Simulation summary

compound	space group	system	theory	remark	result	experiment
Ba₂Mg₃H₁₀ (barium magnesium hydride)	C2/m	-	r²SCAN + spin-orbit coupling	-	spin splitting of the valence band 0.00 meV; spin-splitting parameter α of the valence band 0.00 eV Å; spin splitting of the conduction band 0.00 meV; linear spin-splitting coefficient of the conduction band 0.00 eV Å	-
MgZr₃PdPt₂In₂	Amm2	-	r²SCAN	-	shear elastic modulus 52.2 GPa; tensile modulus 139 GPa; transverse contraction ratio 0.33; mass per unit volume 9.80 g/cc; K 134 GPa; universal anisotropy 1.1	-
VPt3	Pm-3m	-	r²SCAN	-	unit-cell edge length a 3.898 Å; mass per unit volume 17.84 g/cc; mean NN distance 2.756 Å	a = 3.87 Å (diffraction)
ordered NiIn₀.₂Al₀.₈	P4/mmm	-	r²SCAN	-	shear elastic modulus 71.2 GPa; tensile modulus 187 GPa; transverse contraction ratio 0.31; mass per unit volume 6.91 g/cc; K 166 GPa; universal anisotropy 1.6	-
NdIrSi₃ (neodymium iridium silicide)	I4mm	conduction-band electrons	HSE06	-	S at carrier concentration 1e+18 cm⁻³ and T = 900 K 8 uV/K; S at carrier concentration 1e+19 cm⁻³ and T = 900 K 8 uV/K; S at carrier concentration 1e+20 cm⁻³ and T = 900 K 8 uV/K; S at carrier concentration 1e+21 cm⁻³ and T = 900 K 7 uV/K	-
Y3P2Bi	P-3m1	at 1 GPa	HSE06	-	density of states N(E) averaged over approximately EF ± 0.4 eV 0.171 states/eV per atom	-
CrMo3Ru2	R-3m	-	HSE06	-	bulk elastic modulus 279 GPa	-
Sr₂ZnZrS₅ (strontium zinc zirconium sulfide)	Cmc2₁	-	r²SCAN + spin-orbit coupling	The undoped crystal's own electrons and holes change the coefficient by 10 μV/K or more up to 10¹⁸ per cm³ at 900 K, and the second set's often at heavier doping and lower temperature too. Those values hang on the gap, and on giving electrons and holes the same relaxation time. r2SCAN usually makes a gap too narrow. HSE06 gives these bands a gap of 1.73 eV	Sa (undoped, 600 K) -703 uV/K; Sa (undoped, 900 K) -500 uV/K; thermoelectric power of the undoped crystal parallel to the b axis at 600 K 995 uV/K; thermoelectric power of the undoped crystal parallel to the b axis at 900 K 740 uV/K	-